According to HSE06 hybrid DFT, KSi₂BO₆ in R3 has a theoretical bandgap of 6.50 eV.
According to G0W0 with spin-orbit coupling, K₃Au₃Sb₂ in R3̄m has a theoretical bandgap of 1.28 eV.
At the HSE06 hybrid DFT level, CaGa₂Se₂Br₂ in P3m1 shows a theoretical bandgap of 1.89 eV.
According to DFT (PBEsol), NaGa₄ in I4/mmm (under uniaxial strain of +0.5% in the [001] direction) has a theoretical bandgap of 0.00 eV.
At the r2SCAN+rVV10 level, Te₅O₄F₂₂ in I4/mmm shows a theoretical bandgap of 4.12 eV.
At the HSE06@PBE level, CsKI₂ in P4/mmm shows a theoretical bandgap of 4.70 eV.
At the HSE06 hybrid DFT level, PbAs2O6 in P-31m shows a theoretical bandgap of 4.03 eV.
At the GW (G0W0 from PBE) level, 1T-SnS₂ (biaxially strained by -0.5% in the (0001) plane) shows a theoretical bandgap of 2.00 eV. Measurements on unstrained SnS2 (P-3m1) find a band gap of 2.28 eV (single crystal, XPS and inverse photoemission).
At the r2SCAN+D4 level, C3HS5Cl in P1 shows a theoretical bandgap of 1.17 eV.
At the DFT-LDA level, HgZnS2 in R3m (on the lattice of CdZnS2) shows a theoretical bandgap of 0.41 eV.
At the r2SCAN+rVV10 level, MgAl₂H₈ in C2/m shows a theoretical bandgap of 3.63 eV.
At the DFT-LDA level, Y3Au2 in P4/mbm shows a theoretical bandgap of 0.00 eV.
According to DD-RSH-CAM with spin-orbit coupling, Tl2BaTe2 in P-3m1 has a theoretical bandgap of 1.91 eV.
At the r2SCAN+rVV10 level, Ag₂SnBr₂F₄ in I4/mmm shows a theoretical bandgap of 0.00 eV.
At the HSE06 hybrid DFT level, AgAuBr₄ in I4/mcm shows a theoretical bandgap of 1.38 eV.
At the r2SCAN meta-GGA level, Si₂CO₆ in C2 shows a theoretical bandgap of 6.87 eV.